Calculated properties

CoRuAl2 [Fm-3m] was studied in DFT-PBEsol, where its resistivity ρ at 300 K equals 5.6 μΩ-cm.

Within DFT-PBEsol, BaSi4 [I4/mmm, tetragonal] (on the lattice of BaAl4) is found to have a resistivity ρ at 300 K of 23.5 μΩ-cm.

As measured, unstrained Na (bcc, Im-3m) has a resistivity of 4.6 μΩ cm (293 K). body-centered cubic sodium (-1% biaxial strain in the (110) plane) was studied in DFT-PBEsol, where its resistivity ρ at 300 K equals 3.5 μΩ-cm.

Within DFT-PBEsol, HfBiH [P4/nmm, tetragonal] is found to have a resistivity ρ at 300 K of 60.5 μΩ-cm.

Within DFT-PBEsol, TiTaNbC3 [I4mm, tetragonal] is found to have a resistivity ρ at 300 K of 16.1 μΩ-cm.

Experiment gives YB2 (P6/mmm) at ambient pressure a resistivity of 39 μΩ cm (300 K). AlB2-type yttrium diboride (at 6 GPa) was studied in DFT (r2SCAN), where its resistivity ρ at 300 K equals 13.4 μΩ-cm.

In experiments on unstrained Ag (fcc, Fm-3m), the resistivity is 1.62 μΩ cm (293 K). Within DFT (r2SCAN), silver (+3% shear strain between [110] and [001]) is found to have a resistivity ρ at 300 K of 1.8 μΩ-cm.

Experiment gives Mg (P63/mmc) a resistivity of 4.46 μΩ cm (hcp, 273 to 293 K). Within DFT (r2SCAN), hexagonal close-packed magnesium (remark: doubtful) is found to have a resistivity ρ at 300 K of 4.2 μΩ-cm.

Within DFT-PBEsol, TiCd [P4/nmm, tetragonal] (+2% biaxial strain in the (001) plane) is found to have a resistivity ρ at 300 K of 28.5 μΩ-cm.

Hf3N2S [P-6m2, hexagonal] was studied in DFT-PBEsol, where its resistivity ρ at 300 K equals 26.8 μΩ-cm.

Within DFT-PBEsol, Ti2CSn MAX phase [P63/mmc] (+2% uniaxial strain along [0001]) is found to have a resistivity ρ at 300 K of 14.6 μΩ-cm.

Experiment gives unstrained TaC (Fm-3m) a resistivity of 25 μΩ cm (295 K, handbook value). Within DFT-PBEsol, B1 tantalum carbide (+0.8% biaxial strain in the (001) plane) is found to have a resistivity ρ at 300 K of 16.3 μΩ-cm.

Zr2OsN2 [I4/mmm, tetragonal] was studied in DFT-PBEsol, where its resistivity ρ at 300 K equals 42.3 μΩ-cm.

Within DFT-PBEsol, W7Ti [Pm-3] is found to have a resistivity ρ at 300 K of 34.3 μΩ-cm.

L10 NiCu [P4/mmm] was studied in DFT-PBEsol, where its resistivity ρ at 300 K equals 4.1 μΩ-cm.

Within DFT-PBEsol, RuAgPt2 [P3m1] is found to have a resistivity ρ at 300 K of 24.5 μΩ-cm.

Within DFT (r2SCAN), YCuZn [Imm2, orthorhombic] is found to have a resistivity ρ at 300 K of 43.5 μΩ-cm.

Within DFT-PBEsol, Ba2Pt [P-3m1] is found to have a resistivity ρ at 300 K of 23.0 μΩ-cm.

Sr2CuZnSi2 [P-6m2, hexagonal] was studied in DFT-PBEsol, where its resistivity ρ at 300 K equals 18.7 μΩ-cm.

HfZr [P-6m2] was studied in DFT-PBEsol, where its resistivity ρ at 300 K equals 32.0 μΩ-cm.

Nb3Bi [Pm-3n] was studied in DFT-PBEsol, where its resistivity ρ at 300 K equals 82.1 μΩ-cm.

ZrTaN2 [P-6m2, hexagonal] was studied in DFT (r2SCAN), where its resistivity ρ at 300 K equals 28.0 μΩ-cm.

Ca2IrH6 [Fm-3m] was studied in DFT-PBEsol, where its resistivity ρ at 300 K equals 22.0 μΩ-cm.

MoNbSi [P3m1, trigonal] (on the lattice of TaNbSi) was studied in DFT-PBEsol, where its resistivity ρ at 300 K equals 40.9 μΩ-cm.